First-principles data

Sr₂MgIn₂ (space group C2/m) | r2SCAN | stiffness coefficient c46: 1.7 GPa
rock-salt SrO (space group Fm-3m) | PBEsol+D3 | mean atomic volume: 16.6 A^3/atom; vs observed: volume 17.18 Å³/atom (diffraction)
a-Zr₀.₆Sn₀.₄O₂ on top of GaN | r2SCAN (remark: a learned potential made the glass) | insulator mass density ρ: 5.477 g cm⁻³ | optical dielectric constant of the insulator: 4.143
La2MgN2I2 (space group I4/mmm) | r2SCAN+rVV10 | mean net atomic charge of La from Bader analysis: 1.83 e | mean net atomic charge of Mg from Bader analysis: 1.68 e | mean net atomic charge of N from Bader analysis: -1.93 e | mean net atomic charge of I from Bader analysis: -0.74 e
Cs3Pr2PmSe6 (space group C2/m) | r2SCAN+rVV10 | a-axis electron effective mass: 0.45 m_0 | effective electron mass in the b direction: 0.45 m_0 | conduction-band effective mass normal to the (001) plane: 0.62 m_0
ScHfCoZn (space group P4mm), (110) surface, 4.5 Å film | PBEsol+DMFT | largest paramagnetic-state d-shell local moment at long times: 0.125 μ_B | largest instantaneous d-shell magnetic moment: 1.448 μ_B | mass enhancement factor: 1.091
CrFeIr2 (space group Pmmm) | r2SCAN | chromium 3d occupation number per atom: 5.0 | mean energy of the filled chromium 3d states measured from the Fermi level: -2.36 eV | iron 3d occupation number per atom: 6.5 | mean energy of the filled iron 3d states measured from the Fermi level: -3.80 eV | iridium 5d occupation number per atom: 8.0 | mean energy of the filled iridium 5d states measured from the Fermi level: -3.50 eV
MgZnTe2 (space group Pmn21) | r2SCAN+rVV10 | shear modulus G: 17.3 GPa | Young's modulus E: 45.9 GPa | negative ratio of transverse to axial strain: 0.33 | mass per unit volume: 4.67 g cm⁻³ | hydrostatic bulk modulus: 44.4 GPa | Ranganathan–Ostoja-Starzewski anisotropy index: 0.19
Ni₃Cu₃Al₂ (space group P3m1), tin dopant on an aluminum site (Sn_Al) (next to 6 Al and 6 Cu), with 25% tin | PBEsol | electronic DOS in a window of about ±0.4 eV centered on the Fermi energy: 0.817 states/eV per atom | degree of spin polarisation around E_F: -37.39 % | total spin magnetic moment of the cell: 2.613 μ_B | maximum spin magnetic moment on a single atom: 0.620 μ_B
RbAlC₂O₆ (space group R-3) | WC (remark: doubtful: it includes the strain energy of another functional's geometry) | formation energy: -1.99 eV atom⁻¹
indium sulphide (In₂S₃) (space group P2₁/m) | r2SCAN shifted to the HSE06 gap | refractive index for 589 nm light polarised at an angle of 6° to the a-axis: 2.50 | refractive index along the b axis at 589 nm: 2.56 | refractive index approximately perpendicular to (001) at a wavelength of 589 nm: 2.67; vs observed: In2S3 (γ, P-3m1): refractive index 3.06 (300 K, As-doped)
MgPd₂Ga₂ (space group P4/mbm) | r2SCAN | interband part of Im ε(ω) at a photon energy of 3 eV: 9.5 | interband part of Im ε(ω) at a photon energy of 5 eV: 6.8
K2CuGaF6 (space group C2/m) | SevenNet-l3i5 (machine-learned potential) | lowest zone-center optical phonon frequency (negative if imaginary): -38.67 cm-1
(0 0 1)-oriented HoAu₂ surface (space group I4/mmm), Au termination above Ho | r2SCAN | surface energy: 1.38 J/m²
Ca₄P₂Se (space group Fd-3m), conduction electrons | r2SCAN with spin–orbit coupling | Seebeck coefficient α for a doping density of 1e+18/cm³ at 300 K: -406 μV K⁻¹ | Seebeck coefficient α for a doping density of 1e+19/cm³ at 300 K: -216 μV K⁻¹ | Seebeck coefficient α for a doping density of 1e+20/cm³ at 300 K: -72 μV K⁻¹
spinel MgSc2Se4 (space group Fd-3m) | diffusion Monte Carlo on cohesion (with LDA's fixed nodes, against r2SCAN) | ΔE_coh (DMC − DFT): -0.09 eV atom⁻¹
Rb₂CeSc₂S₆ (space group C2/m) | r2SCAN+rVV10 | 1D u_rms(Rb) at 0 K: 0.053 Å | 1D u_rms(Ce) at 0 K: 0.036 Å | 1D u_rms(Sc) at 0 K: 0.048 Å | 1D u_rms(S) at 0 K: 0.053 Å
barium fluorozirconate (BaZrF₆) (space group Fm-3m) | HSE06 | unit-cell edge length a: 9.214 Å | mass per unit volume: 2.909 g cm⁻³ | nearest-neighbor distance averaged over all atoms: 2.086 Å | smallest first-neighbour distance of barium: 2.593 Å | longest Ba–X distance (X = first-shell neighbor): 2.593 Å
CeNiGa (space group Pnma) | r2SCAN | theoretical E_g: 0.00 eV
RbZn(HSeO₃)₂Cl (space group P2/c), vacant oxygen site (Va_O), Wyckoff site 4g, x = 0.03, y = 0.22, z = 0.93, growth conditions minimizing the defect's E_form | r2SCAN with HSE06 band edges (remark: further charges may be stable) | energy of formation for net charge +2 with the electron chemical potential at the VBM: -2.27 eV | energy of formation for net charge +1 with the electron chemical potential at the VBM: -0.59 eV | energy of formation for net charge 0 with the electron chemical potential at the VBM: 1.57 eV
Li₅MnI₈ (space group Cmmm) | r2SCAN+U+rVV10 | Mn-site μ_spin magnitude (incl. SOC): 4.39 μ_B | total m_s (with SOC): 4.16 μB per formula unit
Zn2GePbP4 (space group I-4) | PBE0 | theoretical E_g: 1.72 eV
Hf₄Ni₇Ge₆ (space group Im-3m), under 2.5 GPa pressure | r2SCAN | electronic DOS in a window of about ±0.4 eV centered on the Fermi energy: 0.718 states/eV per atom
TiNiAl4 (space group Amm2) | SevenNet-l3i5 (machine-learned potential) | lowest zone-center optical phonon frequency (negative if imaginary): 83.34 cm-1